Calculated properties

[GGA-PBEsol] MgGa2HfO6 (R3): K0 = 180 GPa
[r²SCAN] Cs2ZnPb (Cmcm): average volume per atom = 45.3 Å³ per atom
[r²SCAN] Ti4CrSb2 (I4/mcm): K0 = 77 GPa
[r2SCAN+rVV10] MnCrTe4 (P2/m): K0 = 37 GPa
[r2SCAN+rVV10] C14H8CuN6O2 (P-1): C11 = 24.3 GPa, C12 = 18.7 GPa, C13 = 9.0 GPa, C22 = 24.3 GPa, C23 = 5.9 GPa, C33 = 39.1 GPa
[r2SCAN with HSE06 band edges] AgZn3InS5 (P1), In vacancy (V_In), site 1a at 0.5 0.74 0.2 (remark: further charges may be stable): no-phonon line energy for electron trapping by the defect in charge state +1 = 1.43 eV, relaxation energy for electron capture in charge state +1 = 1.62 eV
[r²SCAN] YCoAl2 (Cmcm): density of states within about 0.2 eV of the Fermi energy = 0.719 states/eV per atom
[r2SCAN+D4] BeCdSe2 (P-4m2), on the lattice of BeZnSe2: minimum optical phonon frequency ω_min at the Γ point (imaginary modes negative) = 67.85 cm⁻¹, mean electronic dielectric constant ε∞ = 6.230, static refractive index n(0) averaged over directions = 2.496, extraordinary minus ordinary refractive index = 0.030
[r2SCAN+U] Ca2NbVO6 (P21/c): average volume per atom = 11.6 Å³ per atom
[r²SCAN] Ba2Pt6SiB (R-3m): η of the EFG at B = 0.00, highest nuclear quadrupole resonance frequency of boron = 0.200 MHz
[r²SCAN] ZrCuSi2 (P4/nmm): ωp = 4.22 eV, √⟨v_F²⟩ = 5.43 ×10⁵ m/s, figure of merit ρ0λ = 15.9 ×10⁻¹⁶ Ω m², min. plasma freq. = 3.38 eV, Drude plasma energy (maximum over directions) = 4.58 eV, product of resistivity and electron mean free path along the most favourable axis = 13.7 ×10⁻¹⁶ Ω m²
[r²SCAN] Co5RhS8 (F-43m): average volume per atom = 15.1 Å³ per atom
[LDA] MgSr2Sb2 (P-3m1): minimum optical phonon frequency ω_min at the Γ point (imaginary modes negative) = 64.95 cm⁻¹
[r2SCAN+U] Mn3Cr3Sb2O16 (Cm): net spin moment = 0.71 Bohr magnetons per atom
[r2SCAN+rVV10] (0001) InGeSe3 surface (P-31m): E_vac − E_VBM = 6.19 eV
[GFN1-xTB (tight binding)] zinc-blende SiC (remark: without LO-TO splitting): highest Γ-point phonon frequency = 687 cm⁻¹; vs expt.: highest zone-centre phonon 797.5 cm⁻¹ (3C (zinc blende), 292 K, FTIR reflectance)
[HSE] AgCrCl6 (C2/m): computed energy gap = 0.00 eV
[r2SCAN+D3(BJ)] RaBi2O6 (P-31m): minimum optical phonon frequency ω_min at the Γ point (imaginary modes negative) = 72.48 cm⁻¹, mean electronic dielectric constant ε∞ = 3.971, static refractive index n(0) averaged over directions = 1.993
[r²SCAN] Rb2LiAsO4 (Cmc21), at 300 K: 3rd-order/2nd-order force ratio in percent for thermal displacements with classical statistics = 19, percentage contribution of four-phonon processes to the scattering of heat-carrying phonons = 23, wave-like tunneling share of κL in percent = 28
[r2SCAN+rVV10] HfNbTe4 (P-3m1): density of states at the Fermi energy = 0.38 per eV per atom
[r²SCAN] TiSi4TaC6 (P3m1) (remark: doubtful): bulk resistivity at room temperature = 181.5 μΩ·cm
[r²SCAN] BaNi8As4 (I4/m): intensity reflection coefficient at 450 nm = 48 %, intensity reflection coefficient at 550 nm = 51 %, intensity reflection coefficient at 633 nm = 52 %, intensity reflection coefficient at 650 nm = 53 %
[r2SCAN with HSE06 band edges] Mg6ZrO8 (Fm-3m), Co on Zr's site (remark: The perfect crystal gains by a distortion that a defect or a carrier set off in another calculation, so it is probably unstable at 0 K, and these numbers are for the undistorted form; Its formation energy is below zero at every Fermi level, so either the crystal takes up this defect in bulk, or a competing phase that would limit it isn't listed): charge-state transition level (+1/0) referenced to the VBM = 0.99 eV, charge-state transition level (+1/0) under the CBM = 5.22 eV, charge-state transition level (0/−1) referenced to the VBM = 2.51 eV, charge-state transition level (0/−1) under the CBM = 3.70 eV, charge-state transition level (−1/−2) referenced to the VBM = 5.11 eV, charge-state transition level (−1/−2) under the CBM = 1.10 eV
[HSE] Cs2CrI2Cl2 (Cmce): computed energy gap = 3.32 eV